First-principles data

Task: estimate the PBE result for tetragonal RhPt (No. 123) (3 + 3 superlattice).
Answer: atomic volume 14.8 Å^3/atom

Q: What does r²SCAN+rVV10 give for Sr3BiN (Pm-3m)?
A: The atomic volume is 28.1 Å^3/atom.

Task: estimate the PBEsol result for tetragonal YSiGeTaO8 (No. 82).
Answer: atomic volume 10.2 Å^3/atom

Task: estimate the r²SCAN+U+rVV10 result for monoclinic CrTiO3 (No. 9).
Answer: atomic volume 10.2 Å^3/atom

Q: What does AM05 give for hexagonal KZnSb (No. 187)?
A: The atomic volume is 31.0 Å^3/atom.
When KZnSb (P63/mmc) is measured, the volume is 31.24 Å³/atom (diffraction).

Task: estimate the PBEsol result for gamma-MoC (No. 187) (at 5 GPa).
Answer: atomic volume 10.0 Å^3/atom

Q: What does PBE+D3 give for monoclinic BaSr3Hg2Bi4 (No. 8)?
A: The atomic volume is 37.4 Å^3/atom.

Task: estimate the LDA result for tetragonal In2AlP2As (No. 119).
Answer: atomic volume 23.8 Å^3/atom